When the (110) surface plane of RhAuCu2 (#123) (5.8 Å slab) is calculated with LDA, the work function is 5.3 eV. We ran r2SCAN on Cu2CoSnSe4 (#121) and found that its Curie Weiss temperature is -138 K. When Ta_Hf in amorphous La2Hf2O7 is calculated with HSE06 (remark: this method missed its lab check; a learned potential made the glass), the standard deviation over sites of the vertical level above valence band (charge 0 to +1) is 0.27 eV and the standard deviation over sites of the vertical level above valence band (charge -1 to 0) is 0.31 eV. When CrSn(PO4)2 (#11) (absolute temperature 300 K) is calculated with r2SCAN+U, the lattice thermal conductivity is 4.5 W/(m K), the isotopically pure lattice thermal conductivity is 4.5 W/(m K), the lattice thermal conductivity in 100 nm grains is 3.0 W/(m K), the lattice thermal diffusivity is 2.0 mm²/s, the isochoric heat capacity is 2.21 MJ/(m³ K) and the heat capacity weighted anharmonic linewidth percent of frequency is 1.9. When Ca4Al6O12(SO4) (#82) is calculated with r2SCAN, the bulk modulus is 76 GPa. When BaAg2SnSe2S2 (#5) is calculated with r2SCAN+rVV10 and r2SCAN, the largest longitudinal e is 0.28 C/m², the largest longitudinal d is 8.2 pC/N, the largest shear d is 15.3 pC/N, the size of hydrostatic d is 4.3 pC/N, the largest longitudinal g is 72.8 mV m/N and the largest thickness coupling k2 is 1.4 %. We ran r2SCAN on ZnGa (#12) and found that its plasma frequency is 8.82 eV, its rms Fermi velocity is 13.4 ×10⁵ m/s, its resistivity times mean free path is 9.03 ×10⁻¹⁶ Ω m², its lowest plasma frequency is 8.10 eV, its highest plasma frequency is 10.08 eV and its resistivity times mean free path along best axis is 7.19 ×10⁻¹⁶ Ω m². When electrons in SrZnSi (P63/mmc) is calculated with HSE06 + spin-orbit coupling, the Seebeck coefficient at 600 K (doping 1e+18 per cm³) is -5 μV/K, the Seebeck coefficient at 600 K (doping 1e+19 per cm³) is -6 μV/K, the Seebeck coefficient at 600 K (doping 1e+20 per cm³) is -16 μV/K and the Seebeck coefficient at 600 K (doping 1e+21 per cm³) is -51 μV/K. When conduction electrons in Ba2Ti7O16 (#148) is calculated with r2SCAN + spin-orbit coupling (remark: The electrons are so heavy that they may hop rather than move in bands, which the calculation assumes), the highest power factor over relaxation time (300 K) is 17 ×10¹⁰ W/(m K² s) and the highest power factor over relaxation time (600 K) is 23 ×10¹⁰ W/(m K² s). We ran PBEsol+DMFT on neutral V_Pt in Zr2FePtSb2 (#122) (24 atoms per supercell) and found that its largest lasting moment of a d shell in the paramagnet is 0.068 μB and its largest instantaneous moment of a d shell is 1.680 μB. We ran PBEsol+D3(BJ) on B1 CdO and found that its density of states within about 0.4 eV of the Fermi level is 0.276 states/eV per atom. When Cr3Am(BO3)4 (#5) is calculated with r2SCAN+U, the hole mass (at 14° from [10−1]) is 9.1 m_e, the hole mass (along b) is 11 m_e and the hole mass (at 2° from [101]) is 27 m_e. We ran r2SCAN + spin-orbit coupling on MnCN2 (#166) and found that its magnetic anisotropy constant is -0.87 MJ/m³ and its magnetic anisotropy energy is -0.25 meV per magnetic atom. When Ca3PN (#62) (absolute temperature 600 K) is calculated with r2SCAN, the median free path (heat carriers) is 5.7 nm, the median speed (heat carriers) is 3.2 km/s and the median lifetime (heat carriers) is 1.9 ps. We ran r2SCAN on CaSiF6 (#148) (-1% uniaxial strain parallel to [0001]) (remark: doubtful: it relaxed to a cell whose proportions differ from the given one's by over 8%) and found that its calculated band gap is 8.7 eV. We ran r2SCAN on Cm2CF2 (#164) and found that its field gradient Vzz (C) is -0.161 ×10²¹ V/m², its field gradient's asymmetry (C) is 0.09, its field gradient Vzz (F) is 0.46 ×10²¹ V/m² and its field gradient's asymmetry (F) is 0.07. We ran HSE06 on Na2Si2O5 (#67) and found that its calculated least direct gap is 5.87 eV. When Sc8Sb3PTe4 (#166) is calculated with r2SCAN (remark: metallic, and in good metals electrons carry most of the heat), the bulk over shear modulus is 1.64, the longitudinal sound speed is 4.89 km/s, the transverse sound speed is 2.84 km/s, the mean sound speed is 3.15 km/s, the Debye temperature is 322 K and the minimum lattice thermal conductivity is 0.69 W/(m K). We ran r2SCAN on the (21-34) surface of In3VO6 (R-3) (ending in InO over InO and O) and found that its outer atoms move out from slab middle (In) is -0.06 Å and its outer atoms move out from slab middle (O) is -0.10 Å. Experiment gives CuAlO2 (R-3m) a highest zone-centre phonon of 767 cm⁻¹ (delafossite, powder, Raman spectroscopy). When delafossite CuAlO2 (#166) is calculated with HSE06 (remark: without LO-TO splitting), the highest zone-center phonon is 773 cm⁻¹. We ran r2SCAN+rVV10 on the (10-10) surface plane of CdS (#186) (top layer half a plane of Cd2S2, then CdS) and found that its filled surface states above valence top is 0.12 eV and its tensile surface stress averaged over directions is 0.2 N/m. When La2ZnO4 (#64) is calculated with r2SCANh, the electronic permittivity is 4.46, the lowest optical vibration at Γ is 42 cm⁻¹ and the highest vibration at Γ, with the longitudinal shift is 688 cm⁻¹. We ran r2SCAN on La2P3N7 (#15) (absolute temperature 600 K) and found that its frequency below which heat is carried (50%) is 76 cm-1 and its frequency below which heat is carried (90%) is 468 cm-1. We ran r2SCAN shifted to the HSE06 gap on Ba4GaIr2O10 (#36) and found that its refractive index at long wavelengths is 2.62, its electronic permittivity is 6.87, its refractive index at 589 nm is 1.90, its birefringence at long wavelengths is 0.372, its birefringence at 589 nm is 0.660 and its onset of direct absorption at 1 per μm is 1.27 eV.